Compound, Symmetry, Case, experiment, Method, Remark, B_0 [GPa]
Li2Mg3W5N10, "R3m, no. 160", -, -, DFT (r2SCAN), -, 226
In5NP2As2, "R3m, no. 160", -, -, DFT (PBEsol), -, 66
Mn2FeSn, "P4/mmm, no. 123", -, -, MACE-MPA-0 (machine-learned potential), -, 105
Ca3MgAs2N6, "P1, no. 1", -, -, DFT (PBEsol), -, 113
Hf3Cu4Ga2, "P-62m, no. 189", -, -, DFT (r2SCAN), -, 146
CdBe2S3, Cmc21, -, -, DFT (r2SCAN), -, 83
Ca3Cu3Ga8, "Immm, no. 71", -, -, DFT (r2SCAN), -, 72
CaCoIr2Ga4, "R-3m, no. 166", -, -, DFT (r2SCAN), -, 103
MgZrRhZn, F-43m, -, -, DFT-LDA, -, 135
Nb8Ir, "I4/mmm, no. 139", -, -, DFT (PBEsol), -, 206
Sr2Sc2Ag2TeSe5, Cm, -, -, PET-OMat-S+D3(BJ) (machine-learned potential), -, 52
Li7Fe11O20, "C2/m, no. 12", -, -, r2SCAN+U, -, 138
CdPdO2, "Pmna, no. 53", -, -, DFT (r2SCAN), -, 141
IrIn2Ga, I41/amd, -, -, DFT (r2SCAN), -, 71
delafossite AgGaO2, "R-3m, no. 166", at the r2SCAN geometry, "bulk modulus = 169 GPa (3-layer polytype, powder, synchrotron XRD to 9.7 GPa)", "AFQMC, under hydrostatic pressure", "in a supercell of 12 atoms, carried to the infinite crystal by the RPA", 150
PrAuBi2, P4/nmm, -, -, r2SCAN+rVV10, -, 69
CeNi, "Pm-3m, no. 221", -, "CeNi (Cmcm): bulk modulus = 25 GPa (295 K, powder X-ray diffraction under pressure)", DFT (PBEsol), -, 89
Be5CdTe6, "P31m, no. 157", -, -, DFT (PBEsol), -, 56
Ruddlesden-Popper Ba2ZrO4, I4/mmm, -, -, DFT (r2SCAN), -, 116
GdPdBi, F-43m, -, -, optB86b-vdW, -, 82
FePtPdNi5, P4/mmm, -, -, DFT (PBEsol), -, 228
CoPdSb2, P-3m1, -, -, DFT (r2SCAN), -, 117
Fe3CoSi4, "R3, no. 146", -, -, DFT (r2SCAN), -, 224
ScNb3O, "P4/mmm, no. 123", -, -, DFT (PBEsol), -, 174